Computed values

HSE06 predicts that Ga$_{2}$AlNP$_{2}$ (Imm2) (P = 8 GPa) has a theoretical band-gap energy of 1.30 eV.
HSE06 predicts that BaCu4SeS2 (P4/mmm) has a theoretical band-gap energy of 0.76 eV.
HSE06 gives MgZnHfO$_{4}$ (Imma) a theoretical band-gap energy of 5.07 eV.
r²SCAN gives Sc2Ge (Pnma) a theoretical band-gap energy of 0.00 eV.
r²SCAN predicts that a (11$\bar{2}$0)-oriented surface of InBiSe$_{2}$ (R3m) (slab thickness = 8.4 Å) has a theoretical band-gap energy of 1.39 eV.
HSE06 predicts that Pd$_{4}$Ni (C2/m) has a theoretical band-gap energy of 0.00 eV.
DD-RSH-CAM with spin-orbit coupling predicts that ordered Bi$_{2}$Se$_{1.5}$S$_{1.5}$ (Pmc2$_{1}$) has a theoretical band-gap energy of 1.13 eV.
In experiments on unstrained MgSiP2 (chalcopyrite, I-42d), the band gap is 2.34 eV (UV-vis-NIR transmittance). r²SCAN predicts that chalcopyrite MgSiP$_{2}$ (+2% axial strain along [110] at fixed cross-section) has a theoretical band-gap energy of 1.61 eV.